Simulation summary

Calculations on Sc2ZrFe4Ge4 (Immm) with r2SCAN yield a Zr quadrupolar coupling constant C_Q (absolute value) of 8.90 MHz, a maximum zirconium nuclear quadrupole resonance (NQR) frequency of 2.39 MHz, a principal component of the electric field gradient at the iron site of -4.89 ×10²¹ V/m² and an EFG asymmetry parameter η at the Fe site of 0.48.
With r2SCAN, we obtain for NiPdSe (Pnma) a worst-axis resistivity scaling figure of merit ρ_0 × λ of 22.6 ×10⁻¹⁶ Ω m².
With HSE06, we obtain for SrZnO2 (strontium zincate) (R-3m) (under biaxial strain of -2.4% in the (0001) plane) a volume per atom of 18.4 Å³/atom. Experimentally, unstrained SrZnO2 (Pnma) has a volume of 13.90 Å³/atom (diffraction).
Calculations on Sc4ZrIn5 (P4/mmm) with r2SCAN yield a Fermi-level DOS projected onto Sc 3d orbitals (per eV per Sc atom) of 0.76, a Fermi-level DOS projected onto Zr 4d orbitals (per eV per Zr atom) of 0.87, a Fermi-level DOS projected onto In 5s orbitals (per eV per In atom) of 0.019 and a Fermi-level DOS projected onto In 5p orbitals (per eV per In atom) of 0.15.
With r2SCAN, we obtain for a (112) slab of Sr2PrSbO6 (P2_1/c) a specific surface energy of 1.15 J/m2.
With r2SCAN, we obtain for a (100) slab of Ca2O(SO4) (C2/m) (O-terminated, with 2 O, S, O, Ca and Ca beneath) a specific surface energy of 0.67 J/m2.
With r2SCAN, we obtain for CuMg2GaSe4 (I-42m) (remark: signs depend on the cell's orientation) a SHG coefficient d14 of -4.44 pm/V.
Calculations on CaMg(PO4)F (C2/c) with r2SCAN yield a principal component of the electric field gradient at the calcium site of 5.18 ×10²¹ V/m², an EFG asymmetry parameter η at the Ca site of 0.53, a Ca quadrupolar coupling constant C_Q (absolute value) of 5.11 MHz, a maximum calcium nuclear quadrupole resonance (NQR) frequency of 1.06 MHz, a principal component of the electric field gradient at the magnesium site of -1.99 ×10²¹ V/m² and an EFG asymmetry parameter η at the Mg site of 0.33.
With PBEsol, we obtain for the (100) surface of La2Zn2In (P4/mbm) (7.2 Å film) a calculated band gap of 0.00 eV.
With r2SCAN+rVV10, we obtain for BiAuS2 (Cm) a splitting of the top two valence bands of 0.03 eV.
With r2SCAN+U, we obtain for chiolite-type Na5Fe3F14 (P4/mnc) a net magnetic moment μ of 0.23 μB/atom. Experiment gives Na5Fe3F14 (chiolite type) a saturation moment per atom of 0.226 μB.
Calculations on Ba3As2P4N8O6 (P-1) (-1.2% uniaxial deformation along [001]) with MACE-MPA-0 (machine-learned potential) yield an energy relative to the unstrained structure of 0.902 meV/atom and a uniaxial tensile stress (negative in compression) of -1.721 GPa.
With PBEsol, we obtain for the (010) surface of RuCoCu2Al5 (Imm2) (12.3 Å film) a density of states within about 0.2 eV of the Fermi energy of 0.610 states/eV per atom and a maximum local spin moment of 0.000 Bohr magnetons.
With HSE06, we obtain for SeS (selenium monosulfide) (C2) a clamped-ion dielectric permittivity ε(∞) of 6.01, a real part of the refractive index of 2.45, a double refraction of 0.607, a below-bandgap Fresnel reflectance of 0.177 and an electronic polarizability α_e of 8.10 Å³ per formula unit.
Calculations on Nd2MgTiO6 (neodymium magnesium titanate) (P2_1/c) with r2SCAN yield a Ti quadrupolar coupling constant C_Q (absolute value) of 5.56 MHz and a maximum titanium nuclear quadrupole resonance (NQR) frequency of 1.11 MHz.
With PBEsol, we obtain for a neutral As vacancy (next to 2 Al and 2 In) in In3AlAs4 (P-4m2) (32-atom cell, from the pure elements) a formation energy E_f of 2.94 eV.
Calculations on Li2CeSe3 (C2/m) with r2SCAN yield a minimum lithium–selenium bond distance d_min of 2.80 angstrom and a minimum cerium–selenium bond distance d_min of 2.84 angstrom.
Calculations on Zn on Sn's site next to interstitial H in rutile SnO2 (P42/mnm) with r2SCAN yield a (0/-1) CTL above the VBM of 0.30 eV.
Calculations on ThAu2 (P6/mmm) with r2SCAN yield an average Bader charge of Th of 1.84 e and an average Bader charge of Au of -0.92 e.
Calculations on Ni4Pd (I4/mmm) (double counting: fixed, bands: pbesol, kelvin: 600) with PBEsol+DMFT at 600 K with a fixed double counting yield a minimum of the magnetic-ion character at the VBM and at the CBM (DMFT, 0 if gapless or if the gap is set by a wide band) of 0.00 %.
With HSE06, we obtain for H at an interstitial site in HfS2 (hafnium(IV) sulfide) (R-3m) a (+1/0) CTL above the VBM of 1.80 eV and a (+1/0) CTL below the CBM of 0.02 eV.
With HSE06, we obtain for Gd8Si4O19 (P1) a calculated E_gap with SO coupling of 3.64 eV.
With r2SCAN, we obtain for the (100) surface of epsilon-Cu3Sn (Pmmn) (slab: large) a DFT-r2SCAN adsorption energy of atomic fluorine of -0.341 eV.
Calculations on CsTeF5 (caesium pentafluorotellurate(IV)) (Pnma) with HSE06 yield a calculated minimum vertical gap between the valence and conduction bands of 6.39 eV, a calculated E_gap with SO coupling of 6.32 eV and a calculated smallest same-k valence-to-conduction gap with SOC of 6.32 eV.
Calculations on a (001) slab of Ca2TmTaO6 (Imm2) with r2SCAN yield a specific surface energy of 0.97 J/m2.
Calculations on Pr on Li's site in Li2CN2 (I4/mmm) (in the growth that favours it most) with r2SCAN with HSE06 band edges yield a formation energy for E_F in the middle of the band gap of 3.80 eV.
With PBEsol, we obtain for Rb substituting for Ba in Ba2ScRuO6 (Fm-3m) (1 in 6) (remark: not the ground state) a density of states within about 0.4 eV of the Fermi energy of 0.356 states/eV per atom, a spin polarization around the Fermi energy of 39.54 %, a net μ_spin per cell of 7.097 Bohr magnetons and a maximum local spin moment of 1.336 Bohr magnetons.
With r2SCAN, we obtain for δ-diyttrium trisulfide (600 K) a lattice thermal conductivity (k_L) of 1.6 W m⁻¹ K⁻¹, an isotope-pure lattice thermal conductivity (LTC) of 1.6 W m⁻¹ K⁻¹, a lattice thermal conductivity κ_L for 100 nm grains of 1.3 W m⁻¹ K⁻¹, a lattice contribution to the thermal diffusivity of 0.97 mm²/s, a heat capacity at constant volume (C_v) of 1.69 MJ/(m³ K) and a heat-capacity-weighted relative anharmonic linewidth (% of phonon frequency) of 4.0.
Calculations on LiEuBS3 (Pnma) with r2SCAN shifted to the HSE06 gap yield a calculated offset of the absorption onset above the band gap of 0.00 eV, a photon energy hν at the 10 per micron onset of direct absorption of 2.37 eV, an α_direct at λ = 589 nm of 5.1 per μm and an ideal solar cell efficiency for a 0.5 μm thick absorber with direct absorption only of 21.0 %.
With r2SCAN, we obtain for ordered Hf0.5Zr0.5Si (P2_1/m) an unscreened intraband plasma energy of 2.93 eV, a position of the lowest plasmon resonance of 18.47 eV, a percentage of solar radiation absorbed by an opaque slab of 45 %, a visible transmittance T_vis at a film thickness of 10 nm of 27 %, a bandwidth of hyperbolic dispersion of 0.00 eV and an average interband ε₂ between 800 and 2500 nm of 40.
Calculations on CaPtO3 (Cmcm) with r2SCAN+rVV10 yield a calculated band gap of 1.67 eV.
Calculations on AgCu2Cl6 (P-1) with r2SCAN+rVV10 shifted to the HSE06 gap yield a refractive index at 589 nm in a direction 62° from the b axis of 3.02, an index of refraction at 21° to the a-axis for a wavelength of 589 nm of 2.57 and a refractive index at 43° from [001] at a wavelength of 589 nm of 2.70.